Computed values

Cs2RbAlCl6 (space group Fm-3m); PET-OMAD-S (machine-learned potential); mean atomic volume 31.0 A^3/atom
Tl3Sm3NpS8 (space group R-3m); r2SCAN+rVV10; mean atomic volume 28.4 A^3/atom
ScCo2B2 (space group Fddd); r2SCAN; mean atomic volume 11.0 A^3/atom
CsCdInF6 (space group Imma); r2SCAN; mean atomic volume 19.3 A^3/atom
HfZr2S5Te (space group P1); rev-vdW-DF2; mean atomic volume 24.1 A^3/atom
PbCl4 (space group C2/c), at 3 GPa; r2SCAN+D3(BJ); mean atomic volume 25.3 A^3/atom [expt.: PbCl4 (C2/c) at ambient pressure: volume = 30.40 Å³/atom (150 K, diffraction)]
AlGa3P2As2 (space group Cm); GFN1-xTB (tight binding); mean atomic volume 22.7 A^3/atom
SrCeS3 (space group Pnma); r2SCAN; mean atomic volume 24.7 A^3/atom
Ti3Fe2Zn (space group P4/mmm); AM05; mean atomic volume 13.2 A^3/atom
Cr6InP (space group Pm-3); HSE06; mean atomic volume 12.2 A^3/atom
Rb2CdZnBi2 (space group P-6m2); LDA; mean atomic volume 35.0 A^3/atom
ordered InAs0.5P0.5 (space group P-4m2); HSE06; mean atomic volume 27.1 A^3/atom
K2MgH4 (space group I4/mmm); PBEsol; mean atomic volume 15.3 A^3/atom [expt.: volume = 15.82 Å³/atom (diffraction)]
La2YBiTe2 (space group Imm2); r2SCAN; mean atomic volume 33.5 A^3/atom
ordered YSn0.5Ge0.5 (space group C2/m), (4,4) superlattice; PBEsol; mean atomic volume 24.3 A^3/atom
Hg2Cd2Se3Te (space group Pm); SevenNet-l3i5 (machine-learned potential); mean atomic volume 31.9 A^3/atom